First-principles data

Q: What does HSE06 hybrid DFT give for K3AcSb2O6 (P-3m1)?
A: The calculated direct band gap is 4.44 eV, the calculated energy gap including spin-orbit interaction is 4.06 eV and the calculated minimum direct band gap with spin-orbit coupling is 4.35 eV.

Q: What does r2SCAN+rVV10 give for a tungsten carbide (10-10)/lead zirconate (001) stack (remark: this method failed a lab check: work of separation)?
A: The work of separation is 1.52 J m⁻².

Task: estimate the r2SCAN meta-GGA result for PdAg2Au8 (C2/m).
Answer: elastic stiffness constant C44 38.9 GPa, elastic stiffness constant C55 19.7 GPa, elastic stiffness constant C66 36.7 GPa, elastic stiffness constant C15 -9.5 GPa, elastic stiffness constant C25 -0.8 GPa and elastic stiffness constant C35 8.9 GPa

Q: What does r2SCAN meta-GGA give for Y2MgAu (P4/mmm)?
A: The compression modulus is 60 GPa.

Task: estimate the r2SCAN meta-GGA result for a (0001)-oriented surface of BaPd3Cu2 (P6/mmm) (top layer half a layer of BaCu2, then 3 Pd).
Answer: work function φ 3.05 eV

Q: What does Eliashberg theory (on r2SCAN's linear response, with PBEsol's spin-orbit correction) give for RhSn3 (Cmce) (spin-orbit: if heavy)?
A: The clean-limit coherence length (r2SCAN, with any SOC correction) is 3105 nm and the product λ⟨ω²⟩ of EPC constant and mean square phonon frequency in r2SCAN, with any SOC correction is 64 meV².

Task: estimate the r2SCAN meta-GGA result for CuHf2F11 (C2/c).
Answer: elastic stiffness constant C44 25.8 GPa, elastic stiffness constant C55 35.7 GPa, elastic stiffness constant C66 67.6 GPa, elastic stiffness constant C15 -9.5 GPa, elastic stiffness constant C25 -9.0 GPa and elastic stiffness constant C35 -12.8 GPa

Q: What does r2SCAN meta-GGA give for Pd6PtAg (P4/mmm)?
A: The energy width ΔE of the hyperbolic window is 0.00 eV and the average interband ε₂ between 800 and 2500 nm is 58.

Task: estimate the r2SCAN meta-GGA result for CsV2S3 (Cmcm) (remark: The state that began with all its spins parallel has lost its moments, and lies 57 meV per spin above this order in r2SCAN+rVV10, which is far less than parallel spins do in the model. So its spins don't follow the model, and none of these values can be relied on).
Answer: Curie-Weiss temperature θ_CW -501 K

Task: estimate the r2SCAN with HSE06 band edges result for the point defect V_Cd in Cu2CdSnSe3S (Cm) (under the most favorable growth conditions for the defect) (remark: further charges may be stable).
Answer: charge-state 0 formation energy (E_F at the VB maximum) 1.61 eV and charge-state -2 formation energy (E_F at the VB maximum) 2.08 eV

Q: What does r2SCAN+U shifted to the HSE06 gap give for ZnMoF6 (C2/m)?
A: The calculated absorption edge offset above E_g is 2.74 eV, the absorption threshold for vertical transitions at α = 10 μm⁻¹ is 5.87 eV, the absorption coefficient at 589 nm from direct transitions is 0.00 per μm and the ideal solar conversion efficiency of a 0.5 micron thick PV cell without phonon-assisted absorption is 1.1 %.

Q: What does r2SCAN meta-GGA give for Fe2Rh5Pt5 (C2/m)?
A: The 3d orbital population per Fe atom (occupied states) is 6.4, the Fe 3d-band center vs. E_F (occupied states) is -3.80 eV, the 4d orbital population per Rh atom (occupied states) is 8.2, the Rh 4d-band center vs. E_F (occupied states) is -2.78 eV, the 5d orbital population per Pt atom (occupied states) is 8.9 and the Pt 5d-band center vs. E_F (occupied states) is -3.78 eV.

Q: What does r2SCAN meta-GGA give for ZrTiSn2S8 (C2/m)?
A: The mean atomic volume is 22.9 Å^3/atom.

Task: estimate the r2SCAN meta-GGA result for Hf3Co6B3Si2Ge (Fmm2) (under biaxial strain of -2.25% in the (001) plane, other dimensions fixed).
Answer: density of states N(E) averaged over approximately E_F ± 0.4 eV 0.424 states/eV per atom, strain energy per atom 20.82 meV atom⁻¹ and mean biaxial stress (tension positive) -13.46 GPa

Q: What does r2SCAN+rVV10 give for a two-dimensional structure of CdSn5O6 (biaxially strained in plane by -0.8%)?
A: The calculated smallest valence-to-conduction band gap at the same k-point is 1.655 eV.

Task: estimate the r2SCAN+rVV10 result for TlPbYCl6 (P-31c).
Answer: energy separation between the two highest valence bands 0.02 eV

Q: What does r2SCAN meta-GGA give for La2MgGe2 (P4/mbm)?
A: The elastic stiffness constant C11 is 92.2 GPa, the elastic stiffness constant C12 is 41.6 GPa, the elastic stiffness constant C13 is 48.0 GPa, the elastic stiffness constant C33 is 121 GPa, the elastic stiffness constant C44 is 64.6 GPa and the elastic stiffness constant C66 is 55.3 GPa.

Task: estimate the r2SCAN meta-GGA result for CoSnSb (F-43m).
Answer: shear modulus μ 27.0 GPa, E 74.6 GPa, Poisson coefficient 0.38, D_calc 8.40 g/cm^3, bulk modulus B 105 GPa and universal anisotropy index A^U 2.0

Q: What does r2SCAN meta-GGA give for AgAu2O4 (Cmmm)?
A: The site magnetic moment (max.) is 0.36 Bohr magnetons, the μ_0M is 0.00 T and the energy change from FM to the most stable non-FM ordering is -16 meV per magnetic atom.

Q: What does r2SCAN and HSE06 give for Ba3InRuIrO9 (P6_3mc)?
A: The static dielectric constant κ is 21.9.

Q: What does r2SCAN shifted to the HSE06 gap give for RbBaF6 (Pm-3)?
A: The absorption threshold for vertical transitions at α = 10 μm⁻¹ is 4.87 eV, the absorption coefficient at 589 nm from direct transitions is 0.00 per μm and the ideal solar conversion efficiency of a 0.5 micron thick PV cell without phonon-assisted absorption is 0.0 %.

Task: estimate the r2SCAN meta-GGA result for NaPb2BiO6 (R3).
Answer: mean atomic volume 14.5 Å^3/atom

Q: What does r2SCAN meta-GGA give for CaCu2Si8O20 (P-42_1c)?
A: The ΔE_f is -2.61 eV per atom.

Task: estimate the r2SCAN+rVV10 result for a-Si28.5Ba11.4Al3.9O19.6N36.5 (remark: a learned potential made the glass).
Answer: material density 3.797 g/cm^3, E 105.924 GPa, ⟨CN_cation⟩ 4.840, average bond distance 2.175 Å and E_form -1.853 eV per atom

Task: estimate the r2SCAN meta-GGA result for Be2CdHgSe4 (I-4) (remark: without LO-TO splitting).
Answer: highest optical phonon frequency at Γ 487 1/cm

As measured, unstrained BN (F-43m) has an electronic permittivity of 4.46. As measured, unstrained BN (hexagonal layered (hBN), P63/mmc) has a size of the birefringence of 0.9 (single crystal, at 250 nm, optically negative, imaging spectroscopic ellipsometry). As measured, unstrained BN (zinc blende, F-43m) has a refractive index of 2.1 (300 K, infrared).
Task: estimate the r2SCAN+D3(BJ) result for zinc-blende boron nitride (+2% axial strain along [001] at fixed cross-section).
Answer: lowest Γ-point phonon frequency excluding acoustic modes (imaginary reported as negative) 1017 1/cm, average electronic part of the relative permittivity 4.470, polarization-averaged long-wavelength refractive index 2.114 and optical birefringence (extraordinary minus ordinary) 0.021

Task: estimate the DFT (PBEsol) result for Cs2ZnSnCl6 (Fm-3m).
Answer: compression modulus 34 GPa

Q: What does HSE06 hybrid DFT give for CuTa2F12 (P-1)?
A: The maximum absolute local magnetic moment on Cu (atomic-sphere integration) is 0.85 Bohr magnetons.

Q: What does rVV10 give for YHgNS (R-3m)?
A: The lowest Γ-point phonon frequency excluding acoustic modes (imaginary reported as negative) is 10.87 1/cm.

Q: What does r2SCAN meta-GGA give for Pd3PtAl4 (R3)?
A: The shear modulus μ is 78.2 GPa, the E is 204 GPa, the Poisson coefficient is 0.31, the D_calc is 8.96 g/cm^3, the bulk modulus B is 176 GPa and the universal anisotropy index A^U is 0.02.

Task: estimate the r2SCAN+rVV10 result for a-Hf-Ba-La-O (cation ratio Hf:Ba:La = 40:34:26) (remark: a learned potential made the glass).
Answer: material density 6.96 g/cm^3

Q: What does r2SCAN meta-GGA give for Au3In2Bi (Cmcm)?
A: The L* (CIELAB colour) is 90, the CIE a* is 0.00, the b* is 2 and the C*_ab is 2.